Computed values

We ran PET-OMat-S (machine-learned potential) on MnFe2ZnN (P4/mmm) (+2% biaxial strain in the (110) plane) and found that its average volume per atom is 11.2 Å³ per atom.
When NiHf2S4 (C2/m) is calculated with DFT (r2SCAN), the average volume per atom is 18.0 Å³ per atom.
When PtTa2Te6 (C2/m) is calculated with r²SCAN+D3(BJ), the average volume per atom is 27.1 Å³ per atom.
We ran BLYP on rhombohedral LaAlO3 (R-3c) and found that its average volume per atom is 11.5 Å³ per atom. Measurements on LaAlO3 (R-3c) find a volume of 11.05 Å³/atom (diffraction).
We ran DFT (PBEsol) on HfNi7 (P-6m2) and found that its average volume per atom is 11.4 Å³ per atom.
We ran DFT (r2SCAN) on NaCdAsO4 (Pnma) and found that its average volume per atom is 13.7 Å³ per atom. In the lab, it shows a volume of 13.66 Å³/atom (293 K, diffraction).
We ran r²SCAN+rVV10 on YCoAl5 (P4/mmm) (+1% uniaxial strain along [100]) and found that its average volume per atom is 17.1 Å³ per atom.
When Ba6Pt2PI3 (C2/m) is calculated with r²SCAN+rVV10, the average volume per atom is 38.7 Å³ per atom.
We ran PET-MAD-S 1.6 (machine-learned potential) on TaTi6 (I4/mmm) and found that its average volume per atom is 17.4 Å³ per atom.
When NbSi (Cmcm) is calculated with DFT (r2SCAN), the average volume per atom is 15.3 Å³ per atom.
When phenakite-type lithium molybdate is calculated with DFT (r2SCAN), the average volume per atom is 13.5 Å³ per atom. As measured, it has a volume of 13.49 Å³/atom (150 K, diffraction).
When Pb2TeCl2 (C2/m) is calculated with rVV10, the average volume per atom is 32.5 Å³ per atom.
When ordered Hg0.5Cd0.5Te (Cm) is calculated with DFT (r2SCAN), the average volume per atom is 35.4 Å³ per atom.
When PdSnGe (P3m1) is calculated with DFT (r2SCAN), the average volume per atom is 21.3 Å³ per atom.
When C10H6Cl2N2O4 (P-1) (+2% biaxial strain in the (001) plane) is calculated with r²SCAN+D3(BJ), the average volume per atom is 11.8 Å³ per atom. In the lab, unstrained C10H6Cl2N2O4 (P-1) shows a volume of 12.06 Å³/atom (200 K, diffraction).
When La2NAs (P4/nmm) is calculated with SevenNet-0 (machine-learned potential), the average volume per atom is 24.8 Å³ per atom.
When La2MnIr3As4 (P-4m2) is calculated with DFT (r2SCAN), the average volume per atom is 19.1 Å³ per atom.
When BaCoO2 (Cmcm) is calculated with DFT (r2SCAN), the average volume per atom is 15.7 Å³ per atom. Experiment gives BaCoO2 (P3121) a volume of 16.62 Å³/atom (diffraction).
When Be6SiO8 (Cmc2_1) is calculated with DFT (r2SCAN), the average volume per atom is 7.6 Å³ per atom.
When BaSbSe2F (P-1) is calculated with r²SCAN+rVV10, the average volume per atom is 27.1 Å³ per atom. As measured, it has a volume of 26.88 Å³/atom (293 K, diffraction).
We ran hybrid DFT (HSE06) on PtPd6Cu (Fm-3m) and found that its average volume per atom is 14.6 Å³ per atom.
When ordered CdAs1.25P0.75 (P2) is calculated with AM05, the average volume per atom is 23.5 Å³ per atom.
We ran WC on Y2SiCrO8 (I-4) (at 6 GPa) and found that its average volume per atom is 10.8 Å³ per atom.
When BaZrO3 (barium zirconate) (I4/mcm) (-1.5% biaxial strain in the (001) plane) is calculated with PET-OMat-S+D3(BJ) (machine-learned potential), the average volume per atom is 14.6 Å³ per atom. Experiment gives unstrained BaZrO3 (Pm-3m) a volume of 14.73 Å³/atom (diffraction).